DFT results

Calculations on SrSnS3 (Pnma) with r2SCAN+rVV10 yield a density of 4.45 g/cm³, an energy above competing phases of -23 meV/atom and a cohesive energy of 4.27 eV/atom. Experimentally, K0.5Rb0.5Cl (alloy, rock salt, Fm-3m) has a density of 2.434 g/cm³ (300 K, X-ray density). Calculations on RbKCl2 (P4/mmm) with DFT-PBEsol yield a density of 2.464 g/cm³, a mean distance to the nearest neighbour of 3.205 Å, a mean distance from K to its 6 nearest neighbours of 3.205 Å and a mean distance from Rb to its 6 nearest neighbours of 3.205 Å. With DFT-PBE, we obtain for Ni2GeSi (P21/m) a density of 6.98 g/cm³, an energy above competing phases of 12 meV/atom, a cohesive energy of 4.85 eV/atom and a states at Fermi level of 0.30 per eV per atom. Calculations on Ac2RuGa (Amm2) with r2SCAN+rVV10 yield a density of 9.32 g/cm³, an energy above competing phases of 33 meV/atom, a cohesive energy of 4.69 eV/atom and a states at Fermi level of 0.85 per eV per atom. In experiments on NaPF6 (Fm-3m), the density is 2.369 g/cm³ (298 K). With DFT-PBEsol, we obtain for NaPF6 (P6322) a density of 2.13 g/cm³. In experiments on NbRh (P4/mmm), a = 2.842, c = 3.809 Å (diffraction). Calculations on NbRh (P4/mmm) with DFT-PBEsol yield a density of 10.61 g/cm³, a mean distance to the nearest neighbour of 2.768 Å, a lattice constant a of 2.831 Å, a lattice constant c of 3.823 Å and a mean distance from the Rh site to its 12 nearest neighbours of 2.789 Å. Measurements on CoCl2 (CdCl2 type, R-3m) find a density of 3.356 g/cm³. Measurements on CoCl2 (R-3m) find a cohesive energy of 3.47 eV per atom. Calculations on CoCl2 (cobaltous chloride) (Pnnm) with r2SCAN+rVV10 yield a density of 3.71 g/cm³, an energy above competing phases of 32 meV/atom and a cohesive energy of 3.58 eV/atom. With optB86b-vdW, we obtain for Na2HoScO4 (P2/m) a density of 5.24 g/cm³.